Computed values

Calculations on Mg in R-3m with DFT-r2SCAN yield a G-modulus of 21.6 GPa, an elastic modulus (E) of 54.7 GPa, a Poisson coefficient of 0.27, a mass density of 1.78 g/cm³, a hydrostatic bulk modulus of 39.4 GPa and a universal elastic anisotropy index of 0.07. When Mg (P63/mmc) is measured, the shear modulus is 16.5 GPa (298 K) and the Poisson's ratio is 0.291 (293 K, isotropic aggregate). When Mg (hcp, P63/mmc) is measured, the Young's modulus is 45 GPa (298 K). When Mg (phase not stated) is measured, the density is 1.74 g/cm³ (hexagonal) and the bulk modulus is 36.5 GPa (120 K).
Calculations on CeTmRu in Pnma with DFT-r2SCAN yield a G-modulus of 26 GPa and an elastic modulus (E) of 67 GPa.
Calculations on hexagonal PrRh3B2 in #191 with DFT-r2SCAN yield a G-modulus of 88.6 GPa, an elastic modulus (E) of 233 GPa, a Poisson coefficient of 0.32, a mass density of 9.64 g/cm³, a hydrostatic bulk modulus of 211 GPa and a universal elastic anisotropy index of 1.7.
Calculations on HfNb$_{2}$CN$_{2}$ in P$\bar{3}$m1 with DFT-r2SCAN yield a G-modulus of 170 GPa and an elastic modulus (E) of 423 GPa.
Calculations on Mg$_{3}$MnRh$_{4}$ in Im$\bar{3}$m with DFT-r2SCAN yield a G-modulus of 76 GPa and an elastic modulus (E) of 193 GPa.
Calculations on Ag2SeS3 in Cc with DFT-r2SCAN yield a G-modulus of 11.2 GPa, an elastic modulus (E) of 30.0 GPa, a Poisson coefficient of 0.34, a mass density of 4.81 g/cm³, a hydrostatic bulk modulus of 28.7 GPa and a universal elastic anisotropy index of 1.8.
Calculations on Ba3Bi2O8 in R-3m with DFT-r2SCAN yield a G-modulus of 21 GPa and an elastic modulus (E) of 56 GPa.
With DFT-r2SCAN, we obtain for HfCoRhCu in Pmmm a G-modulus of 91.4 GPa, an elastic modulus (E) of 236 GPa, a Poisson coefficient of 0.29, a mass density of 12.1 g/cm³, a hydrostatic bulk modulus of 185 GPa and a universal elastic anisotropy index of 0.70.
With DFT-r2SCAN, we obtain for La$_{2}$RuIrB$_{2}$N$_{2}$ in P$\bar{4}$m2 a G-modulus of 71.1 GPa, an elastic modulus (E) of 189 GPa, a Poisson coefficient of 0.33, a mass density of 9.12 g/cm³, a hydrostatic bulk modulus of 185 GPa and a universal elastic anisotropy index of 0.41.
With r2SCAN+rVV10, we obtain for cesium antimony bromide in P$\bar{3}$m1 a G-modulus of 8.5 GPa, an elastic modulus (E) of 21.6 GPa, a Poisson coefficient of 0.27, a mass density of 4.41 g/cm³, a hydrostatic bulk modulus of 15.7 GPa and a universal elastic anisotropy index of 0.08. Measurements on it find a bulk modulus of 13.1 GPa (trigonal layered halide perovskite, powder, high-pressure synchrotron XRD).
With DFT-r2SCAN, we obtain for BaAu$_{2}$P$_{4}$ in Fddd a G-modulus of 16 GPa and an elastic modulus (E) of 42 GPa.
With r2SCAN+U, we obtain for tetragonal LiCaUF8 in #82 a G-modulus of 11 GPa and an elastic modulus (E) of 31 GPa.